Computed values

| crystal | space group | system | functional | remark | result | measured |
|---|---|---|---|---|---|---|
| HgV2O2F8 | P-1 | - | r2SCAN+rVV10 | - | 2p orbital population per F atom (occupied states) 5.5; occupied F 2p band centre relative to the VBM -2.31 eV | - |
| 2H-SiC | P63mc | B on C's site | r2SCAN with HSE06 band edges | - | number of unpaired electrons in the 0 charge state 1; number of unpaired electrons in the -1 charge state 0.00 | - |
| ThTeF₂ | Pmmn, orthorhombic | -2.4% [001] uniaxial strain | DFT-PBEsol | - | energy difference ΔE with respect to the unstrained lattice 2.587 meV/atom; uniaxial stress (tension positive) -1.828 GPa | - |
| MnCoIr₂ | I-4m2, tetragonal | - | DFT-r2SCAN | - | total magnetic moment per atom 0.00 μB per atom | - |
| CaMg₂Pt | Pnma, orthorhombic | (010) slab, top layer Mg, then CaPt | DFT-r2SCAN | - | isotropic part of the surface stress tensor (positive for tension) 1.0 N/m | - |
| amorphous Si₂₃.₉Al₇Y₄.₂O₆₄.₈ | - | - | r2SCAN+rVV10 | a learned potential made the glass | mass density (ρ) 2.772 g/cm^3; Young modulus 81.664 GPa; mean coordination of the cations 4.316; average bond length 1.778 angstrom; formation energy per atom -3.101 eV atom⁻¹ | - |
| La₂RhIr₄Ge₃ | P-4m2, tetragonal | - | DFT-r2SCAN | - | interband imaginary permittivity ε″ at 3 eV 14; interband imaginary permittivity ε″ at 5 eV 9.0 | - |
| Nb₂Be₁₇ | R-3m, rhombohedral | - | DFT-r2SCAN | - | L* value 76; a* value 1; b* (CIELAB color) 3; metric chroma C*ab 4 | - |
| ZnCrTiS4 | Imma | - | DFT-r2SCAN | - | atomic volume 18.4 Å3/atom | - |
| Zr3Ta3N | Fd-3m | - | DFT-r2SCAN | - | B0 160 GPa | - |
| Cd₃MgS₂Se₂ | R-3m, rhombohedral | - | DFT-HSE06 | - | calculated Eg^dir 1.458 eV | - |
| ZnO | P6₃/m, hexagonal | - | DFT-PBEsol | without LO-TO splitting | highest optical phonon frequency at Γ 629 cm⁻¹ | ZnO (P63mc): highest zone-centre phonon = 551.7 cm⁻¹ (single crystal, 10 K, inelastic neutron scattering) |
| Y₄Ti₃GeO₁₄ | R-3m, rhombohedral | vanadium incorporated on the titanium sublattice, defect formation energy minimized over growth conditions | r2SCAN with HSE06 band edges | - | formation energy at the VBM for charge state +1 -1.93 eV; formation energy at the VBM for charge state 0 0.43 eV; formation energy at the VBM for charge state -1 3.57 eV | - |
| Hf2Mn3Ge4 | Fmmm | - | DFT-r2SCAN | - | E_form -0.35 eV atom⁻¹ | - |
| rock salt ScN | Fm-3m, cubic | electrons as charge carriers | r2SCAN + spin-orbit coupling | The undoped crystal's own electrons and holes change the coefficient by 10 μV/K or more up to 10¹⁹ per cm³ at 600 K and up to 10¹⁹ at 900 K, and the second set's often at heavier doping and lower temperature too. Those values hang on the gap, and on giving electrons and holes the same relaxation time. r2SCAN usually makes a gap too narrow. HSE06 gives these bands a gap of 0.91 eV | S (300 K, doping 1e+18 cm⁻³) -451 uV/K; S (300 K, doping 1e+19 cm⁻³) -259 uV/K; S (300 K, doping 1e+20 cm⁻³) -96 uV/K; S (300 K, doping 1e+21 cm⁻³) -24 uV/K | - |
| amorphous Ti₁₂.₁Zr₁₀.₅Nb₉.₂O₆₈.₂ | - | - | r2SCAN with HSE06's shift | a learned potential made the glass | calculated Tauc band gap 4.148 eV; refractive index at 633 nm 2.279 | - |
| C₁₄H₁₄CoN₂O₈ | P-1, triclinic | - | r2SCAN+rVV10 | - | first-order pressure coefficient of the electronic gap -10.7 meV/GPa; calculated derivative of the band gap with respect to ln V 0.20 eV; calculated hydrostatic deformation potential of the lowest direct gap (dE/d ln V) 0.20 eV; volume scaling exponent of the magnetic moment -0.02; bulk modulus under hydrostatic loading 18.6 GPa | - |
| Ca₂Pd₂Sn | Immm, orthorhombic | - | DFT-r2SCAN | - | average Bader charge of Ca 1.38 e; average Bader charge of Pd -1.11 e; average Bader charge of Sn -0.55 e | - |
| MnOBr | Pmmn, orthorhombic | - | BEEF-vdW | - | atomic volume 19.5 Å3/atom | - |
| CuMg₄Al₉Si₉O₃₆ | P2, monoclinic | - | DFT-HSE06 | - | calculated energy band gap 4.35 eV | - |
| Sr₃YbMn₂O₈ | Amm2, orthorhombic | - | r2SCAN+U | - | density of states at the Fermi level 0.36 per eV per atom | - |
| Co₂N | Pnnm, orthorhombic | - | DFT-r2SCAN | - | total magnetic moment per atom 0.00 μB per atom | - |
| Sc₃Co₂Ru | P4/mmm, tetragonal | - | DFT-r2SCAN | - | largest sphere-integrated spin magnetisation 1.21 Bohr magnetons | - |
| half-Heusler TiNiSn | - | positive charge carriers (holes) | r2SCAN + spin-orbit coupling | The undoped crystal's own electrons and holes change the coefficient by 10 μV/K or more up to 10¹⁹ per cm³ at 600 K and up to 10²⁰ at 900 K, and the second set's often at heavier doping and lower temperature too. Those values, of which some even have their sign reversed, hang on the gap, and on giving electrons and holes the same relaxation time. HSE06 gives these bands a gap of 0.60 eV | S (300 K, doping 1e+18 cm⁻³) 674 uV/K; S (300 K, doping 1e+19 cm⁻³) 475 uV/K; S (300 K, doping 1e+20 cm⁻³) 279 uV/K; S (300 K, doping 1e+21 cm⁻³) 101 uV/K | - |
| Sc2Si3 | Fdd2 | - | DFT-r2SCAN | - | worst-axis ρ0λ 35.5 ×10⁻¹⁶ Ω m² | - |
| Ta₃V₃B₄ | Amm2, orthorhombic | - | DFT-r2SCAN | - | density of states at the Fermi energy including spin-orbit interaction 0.30 per eV per atom; binding energy per atom relative to free atoms (SOC included) 6.91 eV atom⁻¹ | - |
| Y₃ONTe₂ | Pnma, orthorhombic | - | DFT-r2SCAN | - | F_vib(50 K) 41 meV/atom; F_vib(100 K) 37 meV/atom; F_vib(200 K) 19 meV/atom; F_vib(298 K) -9 meV/atom; F_vib(600 K) -134 meV/atom; F_vib(1000 K) -359 meV/atom | - |
| K₄GeSe₄ | P-43n, cubic | hydrogen interstitial defect, defect formation energy minimized over growth conditions | r2SCAN+rVV10 with HSE06 band edges | - | formation energy at the VBM for charge state +1 0.08 eV; formation energy at the VBM for charge state 0 2.14 eV; formation energy at the VBM for charge state -1 4.48 eV | - |
| RbLiCrO4 | P31c | holes | r2SCAN + spin-orbit coupling | - | S (300 K, doping 1e+18 cm⁻³) 754 uV/K; S (300 K, doping 1e+19 cm⁻³) 556 uV/K; S (300 K, doping 1e+20 cm⁻³) 360 uV/K; S (300 K, doping 1e+21 cm⁻³) 179 uV/K | - |
| thulium (10-10) (P6₃/mmc)/potassium fluoride (100) (Fm-3m) stack | - | - | r2SCAN+rVV10 | this method failed a lab check: work of separation | interface separation energy 0.505 J m-2 | - |
| double perovskite Ba₂HoNbO₆ | - | (110) slab, slab thickness = 5.9 Å | DFT-PBEsol | - | average distance from each atom to its closest neighbor 2.097 angstrom; film thickness measured between the outermost atomic centers 5.089 angstrom; minimum interatomic distance 1.827 angstrom | - |
| Pb₂SnHf₃O₉ | P4/mmm, tetragonal | - | DFT (LDA) | doubtful | average electron effective mass 0.26 m₀ | - |